First-principles data

| Crystal | Symmetry | System | Method | ΔG_pbx (pH 7, 1.23 V) [eV per atom] | Dissolved plus gaseous atom fraction on an O- and H-free basis (pH = 7, E = 1.23 V) [%] | Pilling–Bedworth ratio for the O-containing solids formed at pH 7 and 1.23 V |
|---|---|---|---|---|---|---|
| CrB-type YGe | Cmcm | pH: 7 | a Pourbaix diagram (r2SCAN, with tabulated energies of ions and oxides) | 6.72 | 0.00 | 1.3 |
| trigonal C2Hf3N | P-3m1, trigonal | pH: 7 | a Pourbaix diagram (r2SCAN, with tabulated energies of ions and oxides) | 5.85 | 50 | 1.4 |